Formula & Symmetry & System & Method & Remark & Vacuum work function [eV] & expt. \\
\hline
SnGe & C2/m & (100) surface, 16.1 Å film & PW91 & - & 4.3 & - \\
Sc2BiSbSe4Te2 & Cm & sheet, 2 layers & vdW-DF-cx & doubtful & 3.4 & - \\
graphite (C) & P63/mmc & sheet, 2 layers & DFT (r2SCAN) & doubtful & 4.3 & C (graphene, P63/mmc): work function 4.34 eV (monolayer, film) \\
half-Heusler LuPdBi & F-43m & (100) surface & r²SCAN+rVV10 & - & 3.6 & - \\
ordered NiGe$_{0.5}$Si$_{0.5}$(100) slab & P2$_{1}$ & 4.6 Å film & DFT (PBEsol) & - & 4.7 & - \\
As$_{2}$BaCuNi(100) slab & I-4m2 & 4.2 Å film & DFT (PBE) & - & 4.4 & - \\
AgPb(110) slab & Pm-3m & 7.8 Å film & DFT (r2SCAN) & - & 4.1 & - \\
PaHfTc2 & Fm-3m & (110) surface & r²SCAN+rVV10 & - & 4.0 & - \\
Fe & - & (0001)-oriented film, about 10 Å thick, with Co for the outermost Fe & DFT (PBE) & doubtful & 5.1 & - \\
Cu$_{4}$Pd(100) slab & P2$_{1}$3 & - & DFT (PBE) & - & 4.5 & - \\
ThRu3C & Pm-3m & (221) surface & DFT (r2SCAN) & - & 3.9 & - \\
As$_{2}$CdSn(11-20) slab & R-3m & 8.0 Å film & DFT (PBEsol) & - & 4.7 & - \\
B$_{4}$SmV(110) slab & Pbam & - & DFT (r2SCAN) & - & 3.2 & - \\
AlY$_{3}$(110) slab & Pm-3m & - & DFT (r2SCAN) & - & 2.7 & - \\
PrNi2Si2 & I4/mmm & (112) surface, no spin & DFT (r2SCAN) & - & 4.0 & - \\
2H-LaBr2 & P63/mmc & sheet, 2 layers & r²SCAN+D3(BJ) & - & 4.1 & - \\
rock-salt HNi(311) slab & - & no spin & r²SCAN+rVV10 & - & 4.9 & - \\
GaIr$_{3}$(112) slab & I4/mmm & - & DFT (r2SCAN) & - & 5.0 & - \\
NbLuS6 & Pm & 2D slab, 2 ML & LAK & doubtful & 6.2 & - \\
ε-NTi$_{2}$(001) slab & - & 7.5 Å film & DFT (PBE) & - & 3.2 & - \\
S$_{2}$Ti & P-3m1 & nanosheet, 5 layers & DFT (LDA) & - & 6.1 & - \\
AuBe(001) slab & P2$_{1}$3 & 9.3 Å film & DFT (PBEsol) & - & 4.8 & - \\
AsNb(110) slab & I4$_{1}$md & 7.3 Å film & optB88-vdW & - & 4.1 & - \\
IrLaP(110) slab & I4$_{1}$md & 7.3 Å film & r²SCAN+D3(BJ)-ATM & - & 3.3 & - \\
Ba$_{2}$Pt(111) slab & Cmcm & - & DFT (PBE) & - & 2.2 & - \\
B19 PtV(001) slab & - & - & DFT (PBE) & - & 5.0 & - \\
C$_{3}$NbTaTi(010) slab & Imm2 & 6.7 Å film & DFT (PBE) & - & 3.5 & - \\
BaPtTl & P4/nmm & (001) surface & DFT (r2SCAN) & - & 1.7 & - \\
Ag(11-20) slab & R-3m & 5.7 Å film & DFT (r2SCAN) & - & 4.1 & Ag (Fm-3m): work function 4.52 eV \\
BCoRe & - & (100)-oriented film, about 8 Å thick, with Au for the outermost Co & DFT (PBE) & - & 5.3 & - \\
NbSiC2 & P3m1 & (11-20) surface, 9.7 Å film & DFT (PBEsol) & - & 3.9 & - \\
malanite (CuPt$_{2}$S$_{4}$) & - & (111) surface & DFT (r2SCAN) & - & 5.0 & - \\